First-principles data

[DFT (r2SCAN)] AuPb2 on c-BN(001): interface energy = 5.07 J/m²
[r2SCAN+U] Y2Mn2O7 (Fd-3m): rms displacement along one axis at 0 K (Y) = 0.037 Å, rms displacement along one axis at 0 K (Mn) = 0.034 Å, rms displacement along one axis at 0 K (O) = 0.052 Å
[hybrid DFT (HSE06)] WMo2S6 (P-6m2): electronic permittivity = 10.5, refractive index = 3.24, birefringence = 1.482, reflectance below the gap = 0.279, electronic polarisability = 30.4 Å³ per formula unit
[r2SCAN+rVV10] K2HgTe (Fm-3m): formation energy = -0.9 eV/atom
[DFT (r2SCAN)] Sc3IrSi3 (Pnma): states at the Fermi level per eV per atom of its element (Sc 3d) = 0.71, states at the Fermi level per eV per atom of its element (Ir 5d) = 0.43, states at the Fermi level per eV per atom of its element (Si 3p) = 0.15
[DFT (PBEsol)] Rb2ScInBr6 (R-3): mean electronic relative permittivity = 3.956, long-wavelength refractive index (mean over directions) = 1.989
[DFT (r2SCAN)] CeNi9In2 (P4/mbm): bulk modulus = 157 GPa
[DFT (r2SCAN)] Fe2PdAl2B2 (Cmmm): density = 6.60 g/cm³, energy above competing phases = 31 meV/atom, cohesive energy = 5.18 eV/atom, states at Fermi level = 0.27 per eV per atom
[DFT (r2SCAN)] Cu2Zn0.5Fe0.5SiS4 (Pmn21), random-alloy phase: mixing energy = -0.1 meV/atom, interaction parameter = -0.004 eV per shared site, density = 3.99 g/cm³, volume above Vegard's law = 0.0 %
[DFT (r2SCAN)] YZrGe (I4/mmm): theoretical band gap = 0.0 eV
[DFT (r2SCAN)] CoCr2Se4 (Fd-3m): energy above hull = 0.0 meV/atom, cohesive energy = 3.83 eV/atom, density = 5.57 g/cm³
[DFT (r2SCAN)] Zr5FePt2 (Pbam): unscreened plasma energy of free electrons = 2.64 eV, least unscreened plasma energy over polarisations = 2.31 eV, lowest plasmon = 15.01 eV, sunlight absorbed by an opaque piece = 43 %, daylight through a 10 nm film = 21 %, width of hyperbolic range = 0.00 eV
[an estimate of Ce³⁺'s light (PBEsol ΔSCF and a learned potential's force constants)] SrAlSiN3 (Cc): estimated Stokes shift of Ce³⁺ = 0.42 eV, estimated width of each of Ce³⁺'s two emission bands at 300 K = 258 meV
[DFT (PBEsol)] TmTe2 (P4/nmm): density = 8.60 g/cm³, energy above competing phases = 29 meV/atom, states at Fermi level = 0.18 per eV per atom
[PET-OMat-S+D3(BJ) (machine-learned potential)] CaBiBS4 (C2/m), nanosheet, 2 ML: cleavage energy = 0.5 J/m2
[r2SCAN+U] VSb3(PO4)6 (R3): magnetic moment = 0.1 μB/atom
[r2SCAN shifted to the HSE06 gap] Cs2Na2IrO4 (C2/m): theoretical onset above band gap = 0.04 eV, onset of direct absorption at 10 per μm = 2.97 eV, direct absorption at 589 nm = 0.00 per μm, efficiency of an ideal solar cell 0.5 μm thick by direct absorption = 10.5 %
[DFT (r2SCAN)] RbHgAlF6 (P312): energy above hull = 38 meV/atom, cohesive energy = 4.05 eV/atom, density = 4.49 g/cm³, formation energy with spin-orbit coupling = -2.929 eV/atom
[hybrid DFT (HSE06)] In2Ga2PAs3 (P3m1), at 6 GPa (remark: without LO-TO splitting): highest zone-center phonon = 361 cm-1
[r2SCAN+rVV10] P-3m1 BaMg2P2(10-11) on Fm-3m GeTe(100): work of separation = 0.738 J/m², shortest distance across = 2.55 Å, interface dipole = -1.51 eV
[DFT (r2SCAN)] NdMnSi (P4/nmm): shear modulus = 53.2 GPa, Young's modulus = 129 GPa, Poisson ratio = 0.21, density = 6.00 g/cm³, hydrostatic bulk modulus = 74.9 GPa, universal anisotropy index = 0.26
[DFT (r2SCAN)] Cr2Ni6Ir (Fmmm): states at the Fermi level per eV per atom of its element (Cr 3d) = 1.07, states at the Fermi level per eV per atom of its element (Ni 3d) = 1.18, states at the Fermi level per eV per atom of its element (Ir 5d) = 1.37
[DFT (r2SCAN)] Y8P4S3 (C2/m): plasma frequency = 3.04 eV, rms Fermi velocity = 4.25 ×10⁵ m/s, resistivity times mean free path = 25.9 ×10⁻¹⁶ Ω m², lowest plasma frequency = 2.90 eV, highest plasma frequency = 3.17 eV, resistivity times mean free path along best axis = 24.0 ×10⁻¹⁶ Ω m²
[r2SCAN+rVV10] tetragonal MgF2(110)/monoclinic Lu2SiO5(10-1) stack: work of separation = 1.12 J/m², shortest distance across = 2.00 Å, interface dipole = 0.657 eV